First-principles data

NaGa2I8 (C2/m) by r2SCAN+rVV10 -> atomic volume 39.9 Å³ per atom
Sc-Mn-Co compound ScMnCo (Imma, orthorhombic) by r2SCAN -> atomic volume 15.0 Å³ per atom
Al3 As1 In1 P3 (P3m1, trigonal) by LDA -> atomic volume 21.7 Å³ per atom
Cd2PtAg (P4/mmm) by WC -> atomic volume 17.3 Å³ per atom
Cu6AlGa (P-6m2) by PET-MAD-S 1.6 (machine-learned potential) -> atomic volume 12.1 Å³ per atom
Br9 Cs3 Ge2 (P3m1, trigonal) by r2SCAN+rVV10 -> atomic volume 33.4 Å³ per atom
Ba-Ni compound BaNi (P6_3/mmc, hexagonal) by r2SCAN -> atomic volume 32.8 Å³ per atom
Nb2FeGe2 (C2/m) by r2SCAN -> atomic volume 15.4 Å³ per atom
rhodium telluride (RhTe2) (Pa-3, cubic) by r2SCAN -> atomic volume 22.9 Å³ per atom [observed: volume = 22.27 Å³/atom (diffraction)]
cesium hafnium telluride (CsHfTe2) (R3m, rhombohedral) by PBEsol -> atomic volume 32.6 Å³ per atom
wurtzite AlN (P63mc) by PET-OMat-S (machine-learned potential) -> atomic volume 10.6 Å³ per atom [observed: volume = 10.43 Å³/atom (diffraction)]
calcium iron nitride (CaFeN3) (Cmcm, orthorhombic) by r2SCAN -> atomic volume 12.7 Å³ per atom
barium titanium oxide (Ba3Ti2O6) (I4/mmm, tetragonal) by r2SCAN+U -> atomic volume 15.8 Å³ per atom
Y-Au compound Y2Au (Pnma, orthorhombic) by r2SCAN -> atomic volume 26.4 Å³ per atom [observed: volume = 26.05 Å³/atom (293 K, diffraction)]
silver zinc indium sulfide (AgZn2InS4) (Pmn2_1, orthorhombic) by HSE06 -> atomic volume 22.2 Å³ per atom
Hf-Ta-Pt compound HfTaPt10 (C2/m, monoclinic) by HSEsol -> atomic volume 15.3 Å³ per atom
hafnium vanadium phosphide (Hf3VP4) (P3m1, trigonal) by r2SCAN -> atomic volume 17.2 Å³ per atom
Cr-Au compound CrAu8 (I4/mmm, tetragonal) by HSEsol -> atomic volume 16.8 Å³ per atom
Na4Zr2TiO4(CO3)4 (C2/c) by r2SCAN -> atomic volume 11.1 Å³ per atom [observed: volume = 11.19 Å³/atom (diffraction)]
Ge1 Sb2 Te1 Y4 (P2/m, monoclinic) by r2SCAN+rVV10 -> atomic volume 28.4 Å³ per atom
lanthanum vanadium oxide (La3V4O12) (Pm, monoclinic) by r2SCAN -> atomic volume 11.8 Å³ per atom
rubidium tin indium bromide (RbSnInBr6) (P312, trigonal) by vdW-DF-cx -> atomic volume 37.8 Å³ per atom
tin sulfide (SnS) (Pm-3m, cubic) by r2SCAN -> atomic volume 22.1 Å³ per atom [observed: SnS (Pnma): volume = 24.19 Å³/atom (diffraction)]
Ca3 F2 Fe2 O5 (I4/mmm, tetragonal) by MACE-MPA-0 (machine-learned potential) -> atomic volume 13.0 Å³ per atom
indium niobium ruthenium sulfide (InNbRuS5) (I4_1/amd, tetragonal) by r2SCAN+rVV10 -> atomic volume 19.9 Å³ per atom
barium thorium telluride (BaThTe4) (C2/m, monoclinic) by r2SCAN+rVV10 -> atomic volume 35.3 Å³ per atom
Th-Zr-Pt compound ThZr3Pt4 (Cm, monoclinic) by r2SCAN -> atomic volume 20.5 Å³ per atom
C2 N2 S3 (Pnma, orthorhombic), at 4 GPa by rVV10 -> atomic volume 15.9 Å³ per atom [observed: C2 N2 S3 (Pnma) at ambient pressure: volume = 20.20 Å³/atom (diffraction)]
Pd0.746Al0.254 (Fm-3m), random alloy by r2SCAN -> atomic volume 14.7 Å³ per atom
ruthenium aluminum silicide (Ru4AlSi3) (I4/mmm, tetragonal) by r2SCAN -> atomic volume 12.5 Å³ per atom
K-Li-Bi compound KLi2Bi (Pmmn, orthorhombic) by PET-OMat-S (machine-learned potential) -> atomic volume 29.8 Å³ per atom
C15H17NO2S (P-1) by r2SCAN+rVV10 -> atomic volume 9.4 Å³ per atom